Computed values

## Hf2 Li10 Mo1 N8 (P2$_1$/m)
DD-r2SCANH with spin-orbit coupling results
calculated E$_{gap}$: 3.32 eV

## Ca1 Cl2 F8 (I422)
HSE06 results
calculated E$_{gap}$: 5.31 eV

## wurtzite SiGe
GFN1-xTB (tight binding) results
calculated E$_{gap}$: 0.46 eV
experiment: Si0.5Ge0.5 (alloy, amorphous): optical gap 1.45 eV (film, hydrogenated a-Si,Ge:H, about 50 at.% Ge, glow discharge, Tauc plot)

## Al1 B1 P2 (P3m1), biaxially strained by +0.5% in the (11$\bar{2}$0) plane
HSE06@PBE results
calculated E$_{gap}$: 1.03 eV

## As (arsenic) (Cmce), -1.5% [001] uniaxial strain
LDA results
calculated E$_{gap}$: 0.00 eV
experiment: unstrained As (orthorhombic, Cmce): band gap 0.3 eV (approximate, electrical gap, conductivity vs temperature)

## Mo1 N1 W1 (R3m)
PBE results
calculated E$_{gap}$: 0.00 eV

## K1 La1 Mg1 Mo1 O6 (F$\bar{4}$3m)
r2SCAN results
calculated E$_{gap}$: 2.34 eV

## Pd(OH)2 (C2)
HSE06 results
calculated E$_{gap}$: 3.41 eV

## B2 Lu1 O6 Sc1 (P2$_1$/c)
DD-r2SCANH with spin-orbit coupling results
calculated E$_{gap}$: 7.99 eV

## S2 Tl1 Y1 (R$\bar{3}$m)
PBEsol results
calculated E$_{gap}$: 1.36 eV

## Li3AlF6 (Fm-3m)
PBE0 results
calculated E$_{gap}$: 9.64 eV

## B6 Lu1 Mg2 (P6/mmm)
r2SCAN results
calculated E$_{gap}$: 0.00 eV

## B4 C1 N1 Ti4 (R$\bar{3}$m)
r2SCAN results
calculated E$_{gap}$: 0.00 eV

## Li$_2$CaGeO$_4$ (lithium calcium germanate) (I$\bar{4}$2m)
HSEsol results
calculated E$_{gap}$: 6.02 eV

## Be1 Ca2 N4 W1 (C2)
HSE06 results
calculated E$_{gap}$: 3.84 eV

## Li1 N2 Ta1 (R$\bar{3}$m)
optB86b-vdW results
calculated E$_{gap}$: 1.14 eV

## Ba8 Ca1 O18 Te3 (P2$_1$/c)
r2SCAN results
calculated E$_{gap}$: 4.10 eV

## Sr3ZnNb2O9 (P-3m1)
HSE06 results
calculated E$_{gap}$: 4.35 eV

## half-Heusler lithium zinc arsenide (F$\bar{4}$3m), at 8 GPa
HSE06@PBE results
calculated E$_{gap}$: 1.51 eV
experiment: LiZnAs (F-43m) at ambient pressure: band gap 1.51 eV (300 K, optical absorption edge)

## Mo1 O6 Sr2 Ta1 (P2$_1$/m)
r2SCAN results
calculated E$_{gap}$: 1.17 eV

## (010)-oriented Al1 Ga3 N3 P1 surface (Cm), slab thickness = 6.7 Å
HSE06 results
calculated E$_{gap}$: 2.67 eV

## Br1 Cu2 Ga1 Se2 (I$\bar{4}$m2)
r2SCAN+rVV10 results
calculated E$_{gap}$: 0.30 eV

## L12 TaCo$_3$ (Pm$\bar{3}$m), uniaxially strained by +2% along [001], zero transverse strain
LDA results
calculated E$_{gap}$: 0.00 eV

## cubic strontium chloride
LDA results
calculated E$_{gap}$: 5.10 eV
experiment: band gap 7.5 eV (Cl K and L2)

## B2 TiRu
LAK results
calculated E$_{gap}$: 0.00 eV
experiment: band gap 0 eV (B2, a metal, no gap)

## Na$_2$SO$_3$ (sodium sulfite) (P$\bar{3}$)
HSE06 results
calculated E$_{gap}$: 6.45 eV

## CsAlPoTe (I212121)
HSEsol results
calculated E$_{gap}$: 2.40 eV

## Cs2CeCl6 (No. 225)
HSE06 results
calculated E$_{gap}$: 3.35 eV

## Ga4 N3 P1 (P$\bar{4}$3m)
PBEsol results
calculated E$_{gap}$: 0.00 eV

## Li4 N3 P1 Zn4 (P$\bar{4}$3m)
WC results
calculated E$_{gap}$: 0.00 eV

## Pb$_2$ZnWO$_6$ (lead zinc tungstate) (Fm$\bar{3}$m)
DD-r2SCANH with spin-orbit coupling results
calculated E$_{gap}$: 3.90 eV

## O6 Re1 V1 (P1)
r2SCAN+rVV10 results
calculated E$_{gap}$: 2.08 eV